* LaNi₂(110) (Fd3̄m)/PtGe₂(110) (Pnnm): r2SCAN+rVV10 work of separation W_sep 2.81 J m-2, shortest film–substrate distance 2.32 angstrom, Φ(film) − Φ(substrate) -1.63 eV
* Ba₈In₂Sn in C2/m, monoclinic: r2SCAN meta-GGA electric field gradient Vzz at In -8.04 ×10²¹ V/m², electric field gradient asymmetry η at the indium nucleus 0.60, magnitude of e²qQ/h at the In site 150 MHz, highest-frequency In NQR line 24.3 MHz, electric field gradient Vzz at Sn -8.01 ×10²¹ V/m², electric field gradient asymmetry η at the tin nucleus 0.67
* Hf₃Cu₂Zn₉ in Immm, orthorhombic: r2SCAN meta-GGA bare conduction-electron plasma energy Ep 3.79 eV, minimum unscreened plasma energy over polarizations 3.28 eV, lowest bulk plasmon energy 14.30 eV, plasmonic figure of merit −ε′/ε″ at 633 nm 0.28, αs (opaque sample) 40 %, luminous transmittance T_lum for a 10 nm thin film 32 %
* C15 PrPt₂: r2SCAN meta-GGA ⟨V_Bader⟩(Pr) 18.6 Å3, ⟨V_Bader⟩(Pt) 20.2 Å3
* BaSi₂S₅ in Fd3̄m, cubic: HSE06 hybrid DFT theoretical smallest direct band-gap energy Eg,dir 3.76 eV, theoretical electronic band gap Eg with SOC included 3.69 eV
* SnTe in Pm3̄m, cubic, pressurized to 8 GPa: HSEsol average volume per atom 25 Å^3/atom [observed: SnTe (Fm-3m) at ambient pressure: volume = 31.55 Å³/atom (diffraction)]
* Tl₂RuCl₂Br₄ in C2/m, monoclinic, (001)-oriented surface, 11.7 Å thick film: HSE06 hybrid DFT theoretical bandgap 1.2 eV
* MnCo₂Al in Fm3̄m, cubic, (111) biaxial strain, ε = -1.2%: CHGNet 0.3.0 (machine-learned potential) average volume per atom 11 Å^3/atom
* Rb₇N₁₂Cl in R3̄, rhombohedral: HSE06 hybrid DFT max abs(m) in N atomic spheres 0.16 Bohr magnetons
* SrTlB₂O₆ in R3̄, rhombohedral: MACE-MPA-0 (machine-learned potential) C44 25.68 GPa, polycrystalline Poisson's ratio ν (Hill average) 0.346, longitudinal wave speed cL in a polycrystal 4.583 km s⁻¹, polycrystalline shear wave velocity 2.224 km s⁻¹, Debye temperature from elastic wave velocities 311.9 K
* C14 Laves phase ZrTc₂: r2SCAN meta-GGA resistivity temperature coefficient α at 300 K 0.35 % per K, volume resistivity at 77 K 16 μΩ-cm, 300 K resistivity of a 8 nm line along the most conductive of the three axes 90 μΩ-cm, current-weighted MFP at 300 K 1.4 nm, Drude lifetime τD at T = 300 K 3.5 fs, electronic part of the thermal conductivity at 300 K derived from the electrical resistivity via the W–F law 8.2 W m-1 K-1
* Cs₂NiAuO₄ in Fdd2, orthorhombic: r2SCAN+U+rVV10 hull distance 109 meV atom⁻¹, calculated density 5.00 g cm⁻³, ΔEf with SOC -0.997 eV per atom
* Fe₂MnAl in I4mm, tetragonal: r2SCAN meta-GGA average linear thermal expansivity at T = 300 K 12.8 ×10⁻⁶ K⁻¹, electronic contribution to the CTE 0.1 ×10⁻⁶ K⁻¹, mode-averaged Grüneisen parameter ⟨γ⟩ at T = 300 K 1.41, (∂P/∂T)_V at 300 K 4.3 MPa/K, zero-point lattice expansion ΔV/V 0.66 % of volume
* La6Bi2ON in Fm-3m: r2SCAN+rVV10 absorption cross section per unit volume of a small sphere in water from 400 to 700 nm 21 μm²/μm³, absorption cross section per unit volume of a small sphere in water from 700 to 1350 nm 9.9 μm²/μm³
* Er in P63/mmc: LAK isotropic shear modulus 32.8 GPa, isotropic Young's modulus 79.6 GPa, isotropic Poisson's ratio 0.215, C11 91.7 GPa, C12 33.5 GPa, C13 16.2 GPa [observed: shear modulus = 29.6 GPa (low reliability), Young's modulus = 73.4 GPa (hcp), Poisson's ratio = 0.237 (polycrystal, 295 K), C11 = 83.67 GPa (hcp, 300 K), C12 = 29.4 GPa (single crystal), C13 = 22.7 GPa (hcp, single crystal, 298 K, adiabatic)]
* SrAg₂AlGe in Imm2, orthorhombic: optB88-vdW near-Fermi-level density of states (DOS, window half-width ≈ 0.2 eV) 0.396 states/eV per atom
* WZrS₂Se₂ in P3m1, trigonal, (0001) biaxial strain, ε = +1.6%: optB88-vdW lowest Γ-point phonon frequency excluding acoustic modes (imaginary reported as negative) 19.04 1/cm
* KDyGe₂O₆ in C2/c, monoclinic: HSE06 hybrid DFT (remark: 4f levels left out) theoretical bandgap 5.4 eV
* Cd₂Zn₄STe₂Se₃ in Cm, monoclinic: r2SCAN meta-GGA average volume per atom 26 Å^3/atom
* HfNi₂Cu in I4/mmm, tetragonal, Sc_Hf, 1-in-8 replacement: r2SCAN+rVV10 near-Fermi-level density of states (DOS, window half-width ≈ 0.4 eV) 0.394 states/eV per atom
* In₀.₃₁₂₅Al₀.₅₆₂₅Ga₀.₁₂₅N/InAlN (In content 18.75%) heterostructure, strained to GaN (0001): HSE06 + spin-orbit coupling conduction band offset ΔEc (positive if lower in the first layer) 0.652 eV, theoretical band gap Eg of the first layer 2.855 eV, theoretical band gap Eg of the second layer 3.668 eV
* CrRhAs in P6̄2m, hexagonal: r2SCAN meta-GGA net spin moment 0.0 μ_B/atom
* MgScZn in P4/nmm, tetragonal: PET-OMat-S (machine-learned potential) bulk modulus 52 GPa
* Cu₃OsCl₈ in C222, orthorhombic: r2SCAN meta-GGA minimum copper–chlorine bond distance d_min 2.27 angstrom, minimum osmium–chlorine bond distance d_min 2.34 angstrom